formula & symmetry & case & theory & remark & result & lab value \\
\hline
Si3Ge2Sn & I-4m2 & - & OFR2 & - & formation energy 0.06 eV/atom & - \\
Sr$_3$Hf$_2$ZrAs$_6$ & C2/m, monoclinic & - & r2SCAN & - & elastic constant (C44) 61.6 GPa; elastic constant (C55) 61.3 GPa; elastic constant (C66) 50.0 GPa; elastic constant (C15) -20.7 GPa; elastic constant (C25) 20.7 GPa; elastic constant (C35) 0.1 GPa & - \\
Y$_2$Mn$_4$Co$_3$C$_3$ & C2/c, monoclinic & - & r2SCAN & - & volume 12.5 Å³/atom & - \\
trimanganese silicide & Fm$\bar{3}$m, cubic & - & PBEsol & - & lattice constant a 5.549 Å & a = 5.715 Å (diffraction) \\
BaZnZr2N4 & Cmcm & - & r2SCAN & has imaginary modes; without LO-TO splitting & highest zone-center phonon 733 cm-1 & - \\
Fm$\bar{3}$m NaCl(100) deposited on Fm$\bar{3}$m CeO$_2$(110), fit 2 & - & - & r2SCAN+rVV10 & - & work of separation 0.400 J/m²; shortest distance across 2.47 Å; interface dipole 0.431 eV & - \\
LaYAgZn & P4mm, tetragonal & zirconium substitutional on yttrium, 1/8 substitution & LDA & doubtful: it includes the strain energy of another functional's geometry & substitution energy 0.64 eV & - \\
Ba$_2$Sr$_6$Ca & C2/m, monoclinic & - & r2SCAN & - & plasma frequency 1.90 eV; rms Fermi velocity 3.38 ×10⁵ m/s; resistivity times mean free path 51.4 ×10⁻¹⁶ Ω m²; lowest plasma frequency 1.45 eV; highest plasma frequency 2.22 eV; resistivity times mean free path along best axis 35.9 ×10⁻¹⁶ Ω m² & - \\
Fe$_2$Pd$_3$Ni$_3$ & Pm, monoclinic & - & PBEsol & - & shortest distance from Fe to its first shell of neighbours 2.453 Å; longest distance from Fe to its first shell of neighbours 2.659 Å & - \\
LuNiGa$_4$ & Cmcm, orthorhombic & (010)-oriented surface, top layer 2 Ga, then Ga and, on the other side, top layer Ga, then Lu & r2SCAN & - & mean surface energy 1.30 J/m²; mean tensile surface stress averaged over directions 1.4 N/m & - \\
Nb$_3$RhIr$_2$ & P4/mmm, tetragonal & - & r2SCAN & - & electrons per atom (filled shells, Nb 4d) 4.2; band centre from the Fermi level (filled shells, Nb 4d) -2.63 eV; electrons per atom (filled shells, Rh 4d) 8.2; band centre from the Fermi level (filled shells, Rh 4d) -2.91 eV; electrons per atom (filled shells, Ir 5d) 7.9; band centre from the Fermi level (filled shells, Ir 5d) -3.26 eV & - \\
SrGa$_2$AlGe & Imm2, orthorhombic & - & r2SCAN & - & field gradient Vzz (Sr) -1.00 ×10²¹ V/m²; field gradient's asymmetry (Sr) 0.60; quadrupole coupling size (Sr) 7.38 MHz; highest NQR line (Sr) 1.19 MHz; field gradient Vzz (Al) -1.34 ×10²¹ V/m²; field gradient's asymmetry (Al) 0.30 & - \\
4H-germanium & - & sheared by +3% between the [0001] and [11$\bar{2}$0] axes & optB88-vdW & - & calculated band gap 0.00 eV & - \\
CaPt4In6 & P-6m2 & - & r2SCAN & - & interband ε2 (0.5 eV) 99; interband ε2 (0.75 eV) 67; interband ε2 (1 eV) 40; interband ε2 (1.25 eV) 41; interband ε2 (1.5 eV) 21; interband ε2 (2 eV) 14 & - \\
La$_2$ScPt$_3$Ge$_4$ & P$\bar{4}$m2, tetragonal & - & r2SCAN & - & quadrupole coupling size (Sc) 0.346 MHz; highest NQR line (Sc) 0.074 MHz & - \\
Au$_3$NbTe$_4$ & P$\bar{4}$3m, cubic & barium substitutional on gold & r2SCAN+rVV10 with HSE06 band edges & further charges may be stable & unpaired electrons (charge +1) 0.00; unpaired electrons (charge 0) 1 & - \\
TaRu & P4/mmm, tetragonal & +0.5% (100) biaxial strain & WC & - & density of states within about 0.2 eV of the Fermi level 1.014 states/eV per atom; mean Fermi velocity 4.805 10⁵ m/s & - \\
LuTaN2 & P63/mmc & - & optB88-vdW & - & calculated band gap 0.00 eV & - \\
La$_2$MnPt$_4$Si$_3$ & P$\bar{4}$m2, tetragonal & - & r2SCAN & - & field gradient Vzz (La) 4.20 ×10²¹ V/m²; field gradient's asymmetry (La) 0.79; quadrupole coupling size (La) 20.9 MHz; highest NQR line (La) 4.19 MHz; field gradient Vzz (Mn) 3.59 ×10²¹ V/m²; field gradient's asymmetry (Mn) 0.14 & - \\
TaVAl & Imma & - & r2SCAN & - & resistivity times mean free path along worst axis 21.8 ×10⁻¹⁶ Ω m² & - \\
CoRuGa2 & P4/mmm & - & r2SCAN & - & interband ε2 (0.5 eV) 54; interband ε2 (0.75 eV) 34; interband ε2 (1 eV) 22; interband ε2 (1.25 eV) 21; interband ε2 (1.5 eV) 21; interband ε2 (2 eV) 19 & - \\
YbGeBr$_4$ & P2/m, monoclinic & - & r2SCAN+rVV10 & - & formation energy -1.37 eV/atom & - \\
holmium oxychloride & P4/nmm, tetragonal & - & r2SCAN & - & distance to the next conduction band 0.00 eV; hole mass 1.6 m_e; hole density of states mass 4.2 m_e; effective density of valence states at 300 K 2.2e+20 per cm³ & - \\
GdNpO4 & P4/mmm & - & HSE06 & - & calculated band gap 2.07 eV & - \\
KPdPaTe$_3$ & Cmcm, orthorhombic & - & HSE06 & - & calculated least direct gap 1.22 eV; calculated band gap with spin-orbit coupling 0.91 eV; calculated least direct gap with spin-orbit coupling 1.09 eV & - \\
Na$_2$Ba$_2$UO$_2$S$_4$ & P$\bar{1}$, triclinic & +4.5% biaxial strain parallel to (001), zero out-of-plane strain & rSCAN & - & calculated smallest direct gap 1.421 eV & - \\
ZnHfF$_6$ & P$\bar{3}$1c, trigonal & - & HSE06+BSE & - & binding energy of the lowest direct exciton 2.309 eV; energy of the lowest bright exciton 6.404 eV; refractive index at 589 nm with excitons 1.547 & - \\
Pm$\bar{3}$m Pd$_3$Sn(100)/I4$_1$/amd ScPO$_4$(110) stack & - & - & r2SCAN+rVV10 with HSE06 band edges & this method failed a lab check: a barrier's change between two metals on one substrate & electron barrier 2.22 eV; hole barrier 4.49 eV & - \\
α-Ta$_3$Ge & - & - & r2SCAN & without LO-TO splitting & highest zone-center phonon 279 cm-1 & - \\
C$_{14}$H$_{20}$BClFeOSn & P$\bar{1}$, triclinic & - & r2SCAN+rVV10 & - & field gradient Vzz (Cl) 12.9 ×10²¹ V/m²; field gradient's asymmetry (Cl) 0.04; quadrupole coupling size (Cl) 25.6 MHz; highest NQR line (Cl) 12.8 MHz & - \\
CaNi$_2$F$_6$ & P$\bar{3}$1m, trigonal & temp. 300 K & r2SCAN+U & - & lattice thermal conductivity (a) 8.8 W/(m K); lattice thermal conductivity (b) 8.8 W/(m K); lattice thermal conductivity (c) 5.8 W/(m K) & - \\
film of Rh(001) on Ga$_2$O$_3$(010) (β-gallia type) & - & - & r2SCAN+rVV10 & - & spacing 1.52 Å & - \\